First-principles data

r2SCAN run on αII-VO(PO4) (remark: without LO-TO splitting) finished: highest-frequency Γ mode without LO–TO splitting = 1170 cm^-1
PET-OMat-S (machine-learned potential) run on La3Zn2 (Immm) (remark: without LO-TO splitting) finished: highest-frequency Γ mode without LO–TO splitting = 150 cm^-1
HSE06 run on V4W (R-3m) (remark: without LO-TO splitting) finished: highest-frequency Γ mode without LO–TO splitting = 259 cm^-1
PBEsol run on ordered Cs0.5RbK0.5S (P-4m2), uniaxial [100] strain of +1.2% (remark: without LO-TO splitting) finished: highest-frequency Γ mode without LO–TO splitting = 178 cm^-1
PBEsol+U run on monoclinic CuF2 (remark: without LO-TO splitting) finished: highest-frequency Γ mode without LO–TO splitting = 546 cm^-1
r2SCAN+rVV10 run on Rb2Te2 (P-62m) (remark: without LO-TO splitting) finished: highest-frequency Γ mode without LO–TO splitting = 176 cm^-1
MACE-MPA-0+D3(BJ) (machine-learned potential) run on LiCu3O2 (P2) (remark: without LO-TO splitting) finished: highest-frequency Γ mode without LO–TO splitting = 800 cm^-1
r2SCAN run on TmPO4 (I41/amd) (remark: without LO-TO splitting) finished: highest-frequency Γ mode without LO–TO splitting = 1069 cm^-1; vs measured: highest zone-centre phonon = 1065 cm⁻¹ (single crystal, 295 K, polarised Raman scattering)
PBEsol+U run on Li4CuNI2 (Immm) (remark: without LO-TO splitting) finished: highest-frequency Γ mode without LO–TO splitting = 626 cm^-1
r2SCAN run on TiMg (P4/nmm) (remark: without LO-TO splitting) finished: highest-frequency Γ mode without LO–TO splitting = 284 cm^-1
PET-MAD-S 1.6 (machine-learned potential) run on GaNbO4 (Cmcm) (remark: without LO-TO splitting) finished: highest-frequency Γ mode without LO–TO splitting = 915 cm^-1
PBEsol run on Zn2Ga2O5 (R3m), +3% biaxial strain parallel to (10-10), zero out-of-plane strain (remark: without LO-TO splitting) finished: highest-frequency Γ mode without LO–TO splitting = 621 cm^-1
r2SCAN run on Co8Al3C (P422) (remark: without LO-TO splitting) finished: highest-frequency Γ mode without LO–TO splitting = 593 cm^-1
PBEsol run on Ta4SbC2As (P-6m2) (remark: without LO-TO splitting) finished: highest-frequency Γ mode without LO–TO splitting = 651 cm^-1
r2SCAN run on TiGaSi (Cmcm) (remark: without LO-TO splitting) finished: highest-frequency Γ mode without LO–TO splitting = 402 cm^-1
PBEsol run on RbYIn2F6 (R3) (remark: without LO-TO splitting) finished: highest-frequency Γ mode without LO–TO splitting = 443 cm^-1